{"formula": "CsKSb (cesium potassium antimonide)", "sg": "P6_3/mmc", "xc": "r2SCAN+rVV10", "energy of formation [eV per atom]": -0.6}
{"formula": "Ca2FeNi3As4 (calcium iron nickel arsenide)", "sg": "P-4m2", "xc": "r²SCAN", "energy of formation [eV per atom]": -0.7}
{"formula": "Na2Cu2Se3 (sodium copper selenide)", "sg": "C2/m", "xc": "r²SCAN", "unscreened plasma energy of free electrons [eV]": 2.02, "least unscreened plasma energy over polarisations [eV]": 1.26, "lowest plasmon [eV]": 15.88, "sunlight absorbed by an opaque piece [%]": 72, "daylight through a 10 nm film [%]": 77, "width of hyperbolic range [eV]": 0.19}
{"formula": "Cs2NaGdCl6 double perovskite", "xc": "HSE", "calculated band gap [eV]": 6.3}
{"formula": "Tb6Co2Ga", "sg": "Immm", "xc": "r²SCAN", "net moment without 4f moments [μB per formula unit]": 0.00}
{"formula": "HfI4 (hafnium iodide)", "sg": "C2/c", "case": "Ta-on-Hf substitution (Ta_Hf), growth conditions giving the lowest defect formation energy", "xc": "r2SCAN+rVV10 with HSE06 band edges", "formation energy with Fermi level at valence band top (charge +1) [eV]": 0.65, "formation energy with Fermi level at valence band top (charge 0) [eV]": 2.00, "formation energy with Fermi level at valence band top (charge -1) [eV]": 4.38}
{"formula": "Pt3InAs5 (platinum indium arsenide)", "sg": "P2_12_12_1", "xc": "r2SCAN+rVV10", "volume [Å³ per atom]": 19}
{"formula": "monoclinic HfO2", "sg": "P2_1/c", "case": "C-on-O substitution adjacent to a C-on-O substitution (C_O–C_O)", "xc": "r²SCAN", "remark": "C_O–C_O(+8) may not be converged; the host may rearrange around C_O–C_O(+8); a level of C_O–C_O may be missing", "binding energy (positive if they attract) (C_O(+4) + C_O(+4) → C_O–C_O(+8)) [eV]": -2.28}
{"formula": "Sr3WN4", "sg": "Pmn21", "case": "O on N's site, site 4b at 0.2 0.69 0.55", "xc": "r2SCAN with HSE06 band edges", "unpaired electrons (charge +1)": 0.00, "unpaired electrons (charge 0)": 1, "unpaired electrons (charge -1)": 0.00}
{"formula": "SrCuSF", "sg": "P4/nmm", "case": "-1.2% uniaxial strain parallel to [001]", "xc": "GGA-PBEsol", "volume [Å³ per atom]": 16, "expt.": "unstrained SrCuSF (P4/nmm): volume = 16.94 Å³/atom (diffraction)"}
{"formula": "Ag9ZnAl2", "sg": "P4/mmm", "xc": "r²SCAN", "states at the Fermi level per eV per atom of its element (Ag 4d)": 0.046, "states at the Fermi level per eV per atom of its element (Zn 3d)": 0.004, "states at the Fermi level per eV per atom of its element (Al 3p)": 0.60}
{"formula": "malayaite (CaSnSiO5)", "xc": "r²SCAN", "highest polar longitudinal frequency [cm-1]": 1005}
{"formula": "MgTaRuAu", "sg": "F-43m", "xc": "r²SCAN", "density of states within about 0.2 eV of the Fermi level [states/eV per atom]": 0.719, "mean Fermi velocity [10⁵ m/s]": 3.857}
{"formula": "NaMgVCl6 (sodium magnesium vanadium chloride)", "sg": "P-31c", "xc": "HSE", "calculated least direct gap [eV]": 3.00}
{"formula": "CsTl2TaSe4 (cesium thallium tantalum selenide)", "sg": "I-42m", "xc": "PET-OMat-S (machine-learned potential)", "lowest optical phonon at the zone centre (negative if imaginary) [cm⁻¹]": 25.38}
{"formula": "intermetallic HfMn6Al6", "sg": "Imm2", "xc": "r²SCAN", "energy of formation [eV per atom]": -0.3}